Simulation summary

RbLa2CuTe4 [Cmcm, #63] was studied in HSE06, where its calculated band gap equals 1.4 eV.

BaAs4O6S [P6/mmm, #191] was studied in rev-vdW-DF2, where its magnetic moment equals 0.0 μB per atom.

Within PBEsol, Reuss's bound at 300 K, Pd3HgTlSe2 [R-3m, #166] is found to have a Reuss bulk modulus at 300 K by PBEsol of 71 GPa.

Within G0W0 with spin-orbit coupling, RbLu2ScO5 [R3m, #160] is found to have a calculated band gap of 5.5 eV.

Within HSE06, CsS2O4 [P2_1/c, #14] is found to have a calculated least direct gap of 3.80 eV.

CaCu3Co4O12 [Im-3, #204] was studied in a learned potential, Reuss's bound at 300 K, on a structure that the potential relaxed and DFT didn't, where its Reuss bulk modulus at 300 K by a learned potential equals 209.8 GPa.

YRuSi [Pnma, #62] was studied in PBEsol, where its lowest plasma frequency of any direction equals 2.04 eV, its highest plasma frequency of any direction equals 3.64 eV, its root-mean-square Fermi velocity equals 2.64 10⁵ m/s, its resistivity times mean free path equals 16.7 10⁻¹⁶ Ω m², its resistivity times mean free path, along the best axis equals 11.9 10⁻¹⁶ Ω m² and its resistivity times mean free path, along the worst axis equals 28.6 10⁻¹⁶ Ω m².

stishovite (SiO2) [P42/mnm] was studied in r²SCAN+D4, where its volume equals 8 Å³ per atom. In experiments on it, the volume is 7.77 Å³/atom (diffraction).

chalcopyrite Ga2PAs [I-42d] was studied in PBEsol (remark: without LO-TO splitting), where its highest zone-center phonon equals 364 cm⁻¹.

LiPdRhI6 [Fdd2, #43] was studied in r²SCAN+rVV10, where its magnetic moment equals 0.0 μB per atom.

L21 ScNi2Sn was studied in PET-OMAD, quasi-harmonic to first order (on a structure that the potential relaxed and DFT didn't), where its mean linear thermal expansion at 300 K by a learned potential equals 15.1 10⁻⁶/K, its mean linear thermal expansion from 300 to 1000 K by a learned potential equals 15.6 10⁻⁶/K, its mean Grüneisen parameter at 300 K by a learned potential equals 2.24, its thermal expansion along a at 300 K by a learned potential equals 15.1 10⁻⁶/K, its thermal expansion along b at 300 K by a learned potential equals 15.1 10⁻⁶/K and its thermal expansion along c at 300 K by a learned potential equals 15.1 10⁻⁶/K.

B3 ZnO (+2.25% biaxial strain in the (001) plane, other dimensions held) was studied in PBEsol, where its mean distance to the nearest neighbour equals 2.000 Å, its shortest distance from Zn to its first shell of neighbours equals 2.000 Å and its longest distance from Zn to its first shell of neighbours equals 2.000 Å.

Within r²SCAN+rVV10, RhI2Br [C2/m] is found to have an exfoliation energy of 14.7 meV/Å², a depth of a free layer's highest filled level below the vacuum's of 5.97 eV, a net moment of a free layer of 0 μB per nm², a calculated excess of a free layer's least direct gap over its band gap of 0.04 eV and a calculated excess of a free layer's band gap over the crystal's of 0.46 eV.

Within the Bethe-Salpeter equation (on r²SCAN's bands), Li6NBr2F [Fm-3m] is found to have a binding energy of the lowest singlet exciton by the Bethe-Salpeter equation of 0.457 eV, a height of the first bright exciton above the lowest singlet of 0.000 meV, a total oscillator strength of the first bright exciton of 1.32 per nm³ and a height of the lowest singlet exciton above the lowest triplet of 39.6 meV.

Within PBEsol, a (001)-oriented surface of C49 TiSi2 [Cmcm, #63] (8.9 Å film) is found to have a surface energy of 1.8 J/m².

Within HSE06, Cs7I6 [R-3, #148] is found to have a calculated least direct gap of 1.29 eV.

Within PBEsol, zinc-blende BeSe [F-43m] is found to have a calculated smallest direct gap of 4.274 eV. As measured, it has a smallest direct gap of 5.5 eV (zincblende, direct gap at zone centre).

AgMgPdSn [F-43m] was studied in PET-OMAD-S (machine-learned potential), where its formation energy equals -0.4 eV per atom.

Within r²SCAN+rVV10, YSc2Se3Cl3 [P-1, #2] is found to have a density of 3.73 g/cm³, an energy above competing phases of 29 meV/atom and a cohesive energy of 5.02 eV/atom.

Within r²SCAN+rVV10, Bi13O12Cl15 [P-1, #2] (no spin) is found to have a volume of 22 Å³ per atom.

Within r²SCAN+U, Cs2V4O11 [C2/m] (no spin) is found to have a density of 2.41 g/cm³.

Within PBE+D3(BJ), a two-dimensional crystal of SnO [Pmn2_1, #31] (1 layer) is found to have a cleavage energy of 0.4 J/m².

PdAlSi [F-43m, #216] was studied in PBE, where its volume equals 17 Å³ per atom.

Sr3PbTe4 [P4/mmm, #123] was studied in r²SCAN+rVV10, where its density equals 5.60 g/cm³, its energy above competing phases equals 8 meV/atom and its cohesive energy equals 4.01 eV/atom.

Within r²SCAN with spin-orbit coupling, ThIrSb [F-43m, #216] is found to have a band gap with spin-orbit coupling in r2SCAN of 0.49 eV.

Within HSE06, LiSr2CuSb2 [P-6m2, #187] is found to have a calculated least direct gap of 1.40 eV.

Within PBEsol, LiRhO2 [R-3m] (on the lattice of LiCoO2) is found to have a lowest optical phonon at the zone centre (negative if imaginary) of 341.6 cm⁻¹, a mean electronic relative permittivity of 7.335 and a long-wavelength refractive index (mean over directions) of 2.708.

Within r2SCAN, Li3SF [Pm-3m, #221] is found to have a magnetic moment of 0.0 μB per atom.

Within LDA, hcp Hf [P6_3/mmc, #194] is found to have a volume of 21 Å³ per atom. As measured, it has a volume of 22.38 Å³/atom (diffraction).

Within PBE, Cu3FeS4 [P2_1/m, #11] is found to have a density of 4.50 g/cm³, an energy above competing phases of 56 meV/atom, a cohesive energy of 3.72 eV/atom and a states at Fermi level of 0.31 per eV per atom. As measured, Cu3FeS4 (idaite) has a density of 4.2 g/cm³ (specific gravity).

Within r2SCAN, Li2GeSe3 [Cmc2_1, #36] is found to have a density of 3.74 g/cm³, an energy above competing phases of 2 meV/atom and a cohesive energy of 3.34 eV/atom.

LiAlC [Pnma, #62] was studied in r²SCAN+rVV10, where its density equals 2.55 g/cm³, its energy above competing phases equals -64 meV/atom and its cohesive energy equals 4.59 eV/atom.